Simulation summary

compound & space group & system & functional & remark & result & experiment \\
\hline
LiCaBr3 & P21/m & - & r²SCAN + spin-orbit coupling & - & magnitude of the valence-band spin splitting 0.00 meV; valence-band spin-splitting coefficient α 0.00 eV Å; conduction band spin-splitting energy 0.00 meV; conduction-band spin-splitting constant α 0.00 eV Å & - \\
HgZn$_{2}$Be$_{2}$S$_{5}$ & No. 4 & - & HSE06 & - & computed E$_{g}$ 3.36 eV & - \\
L10 NiCu & No. 123 & - & r²SCAN & - & μ_0M_s 0.20 T; spin polarisation at the Fermi level -57 % & - \\
Zr$_{4}$CuP & No. 124 & dilute limit of Fe doping & r²SCAN & it replaces P; with a chemical potential of -3.6 eV for the replaced atom & dissolution energy from the elemental solute -0.67 eV & - \\
TeO2 & C2 & +1.5% biaxial strain in the (100) plane & PBEsol & doubtful: it relaxed to a cell whose proportions differ from the given one's by over 8%; without LO-TO splitting & ω$_{max}$(Γ) 710 cm⁻¹ & unstrained TeO2 (P43212): highest zone-centre phonon 786 cm⁻¹ (single crystal, 85 K, Raman scattering) \\
stibioclaudetite (SbAsO$_{3}$) & - & interstitial H (H$_\text{i}$) & r²SCAN+rVV10 with HSE06 band edges & - & (+1/−1) level relative to the valence band maximum 3.06 eV; (+1/−1) level's depth below the conduction band minimum 1.44 eV & - \\
Ba$_{2}$MnTeO$_{6}$ & No. 225 & - & PBE0 & not the ground state & computed E$_{g}$ 3.05 eV & - \\
MgMoN$_{2}$ & No. 194 & +3% isotropic strain within the (10$\bar{1}$0) plane & HSE06 & - & computed direct gap E$_{g}$,dir 2.305 eV; strain energy 30.63 meV/atom; mean in-plane stress (negative in compression) 16.29 GPa & - \\
C$_{5}$H$_{5}$ClN$_{4}$ & No. 64 & - & HSE06 & - & computed E$_{g}$ 3.90 eV & - \\
(001) V$_{8}$GaC$_{4}$ surface & No. 12 & Ga termination above V & r²SCAN & - & workfunction 4.51 eV & - \\
Bi$_{3}$ScSe$_{6}$ & No. 11 & - & HSE06 + spin-orbit coupling & - & S (undoped, τ ∝ 1/DOS, 300 K) -524 μV/K; S (undoped, τ ∝ 1/DOS, 600 K) -238 μV/K; S (undoped, τ ∝ 1/DOS, 900 K) -179 μV/K & - \\
Bi$_{2}$O$_{2}$(SO$_{4}$) & No. 15 & Cl at the O position (Cl$_\text{O}$), 8f position, fractional coordinates 0.25, 0.47, 0.62, synthesis conditions most favouring the defect & r²SCAN with HSE06 band edges & - & formation energy for E$_{F}$ in the middle of the band gap 1.50 eV & - \\
YOF & No. 14 & Zr at the Y position (Zr$_\text{Y}$) & r²SCAN with HSE06 band edges & - & zero-phonon line (ZPL) for hole capture at q = 0 5.37 eV; Franck-Condon shift d$_{FC}$ for capture of a hole by a center of charge 0 1.17 eV; mean phonon energy ħω for hole capture at q = 0 63 meV; lower bound on the electron–phonon coupling strength (Huang–Rhys S) for hole capture at defect charge 0 18.6; classical hole capture barrier (q = 0) 3.77 eV; photoluminescence peak energy for radiative recombination of a valence-band hole with the defect in charge state 0 4.20 eV & - \\
PbB$_{4}$O$_{7}$ & No. 31 & F at the O position (F$_\text{O}$), 2a site (0, 0.76, 0.39), most favorable growth conditions for the defect & r²SCAN with HSE06 band edges & further charges may be stable & ΔE$_{f}$(q = +1) with the Fermi energy at the VBM -2.07 eV; ΔE$_{f}$(q = -1) with the Fermi energy at the VBM 7.66 eV & - \\
In3SeF7 & P3m1 & sheet, 2 layers & PET-MAD-S 1.6+D3(BJ) (machine-learned potential) & - & cleavage energy 0.10 J/m2 & - \\
KBi(C2O4)2·5H2O & Fdd2 & - & r²SCAN+rVV10 & - & formation energy per atom -1.24 eV atom⁻¹ & - \\
Y$_{2}$Si & No. 63 & - & r²SCAN & - & absorptive part of the interband relative permittivity at 3 eV 11; absorptive part of the interband relative permittivity at 5 eV 7.5 & - \\
Zn4Be3Si3O12S & P-43n & - & r²SCAN + spin-orbit coupling & - & magnitude of the valence-band spin splitting 0.00 meV; conduction band spin-splitting energy 0.00 meV & - \\
(311) Ni$_{2}$InO$_{4}$ surface & No. 227 & - & r²SCAN & - & surface energy γ 1.17 J/m2 & - \\
LuWO$_{4}$Cl & No. 2 & calculated at 300 K & r²SCAN & - & frequency ω at which the normalized cumulative κ$_{L}$ of 100 nm grains reaches 50% 49 cm⁻¹; frequency ω at which the normalized cumulative κ$_{L}$ of 100 nm grains reaches 90% 220 cm⁻¹ & - \\
Ni(SCN)$_{2}$ & No. 12 & - & r²SCAN+rVV10 & - & one-dimensional r.m.s. amplitude of vibration of nickel atoms at 0 K 0.047 angstrom; one-dimensional r.m.s. amplitude of vibration of carbon atoms at 0 K 0.063 angstrom; one-dimensional r.m.s. amplitude of vibration of nitrogen atoms at 0 K 0.067 angstrom; one-dimensional r.m.s. amplitude of vibration of sulfur atoms at 0 K 0.055 angstrom & - \\
ZrFe$_{6}$P$_{4}$ & No. 187 & - & r²SCAN & - & 11 component of the elastic stiffness tensor in Voigt notation 300 GPa; 12 component of the elastic stiffness tensor in Voigt notation 67.2 GPa; 13 component of the elastic stiffness tensor in Voigt notation 80.8 GPa; 33 component of the elastic stiffness tensor in Voigt notation 312 GPa; 44 component of the elastic stiffness tensor in Voigt notation 112 GPa & - \\
Sr$_{2}$CuSi & No. 160 & - & HISS & - & density of electronic states g(E) within roughly 0.2 eV on either side of the Fermi level 0.506 states/eV per atom & - \\
HfTi$_{2}$N$_{3}$ & No. 12 & (010)-plane biaxial strain: +1%, cell clamped out of plane & SCAN & - & density of electronic states g(E) within roughly 0.4 eV on either side of the Fermi level 0.391 states/eV per atom & - \\
Ra$_{2}$CdAs$_{2}$ & No. 36 & - & r²SCAN+rVV10 & - & energy separation ΔE to the next valence band 0.11 eV & - \\
4H-SiC & No. 186 & Ca at the Si position (Ca$_\text{Si}$), 2a position with (x, y, z) = (0, 0, 0) & DD-RSH-CAM & further charges may be stable & (+1/0) level relative to the valence band maximum 0.81 eV; (+1/0) level's depth below the conduction band minimum 2.54 eV; (0/−1) level relative to the valence band maximum 1.24 eV; (0/−1) level's depth below the conduction band minimum 2.12 eV; (−1/−2) level relative to the valence band maximum 1.82 eV; (−1/−2) level's depth below the conduction band minimum 1.54 eV & - \\
TlCdMoF$_{6}$ & No. 163 & - & r²SCAN+U & - & formation energy relative to the convex hull 41 meV/atom; theoretical density 5.18 g/cc; E$_{form}$ (SOC) -2.460 eV atom⁻¹ & - \\
La[B(OH)$_{4}$](SO$_{4}$)·H$_{2}$O & No. 2 & - & r²SCAN+rVV10 & - & m$_{e}$* (DOS) 26 m_e; electron effective density of states (Nc) at 300 K 3.4e+21 cm⁻³; spacing of the two lowest CBs 0.04 eV; m$_{h}$ 18 m_e; effective mass of holes within the layers 17 m_e; hole DOS mass m$_{dh}$ 18 m_e & - \\
MgReS$_{4}$ & No. 65 & - & PET-OMat-S (machine-learned potential) & - & lowest zone-center optical phonon frequency (negative if imaginary) -80.78 cm⁻¹ & - \\
LiLaOTe & No. 129 & - & r²SCAN & - & formation energy relative to the convex hull 0.0 meV/atom; cohesive energy per atom 5.17 eV atom⁻¹; theoretical density 5.54 g/cc; E$_{form}$ (SOC) -2.508 eV atom⁻¹ & - \\
ZnGa$_{2}$SiAs$_{4}$ & No. 121 & free carriers (electrons) & r²SCAN + spin-orbit coupling & - & thermoelectric power (TEP) at 900 K with doping of 1e+18 per cubic centimetre -546 μV/K; thermoelectric power (TEP) at 900 K with doping of 1e+19 per cubic centimetre -354 μV/K; thermoelectric power (TEP) at 900 K with doping of 1e+20 per cubic centimetre -197 μV/K; thermoelectric power (TEP) at 900 K with doping of 1e+21 per cubic centimetre -111 μV/K & - \\
RaAsF & No. 63 & - & r²SCAN+rVV10 & - & radium electric field gradient (V$_{zz}$) -2.33 ×10²¹ V/m²; η of the EFG at Ra 0.58; arsenic electric field gradient (V$_{zz}$) 25.4 ×10²¹ V/m²; η of the EFG at As 0.36; magnitude of the As quadrupole coupling constant 191 MHz; As NQR frequency ν$_{NQR}$ (highest line) 97.4 MHz & - \\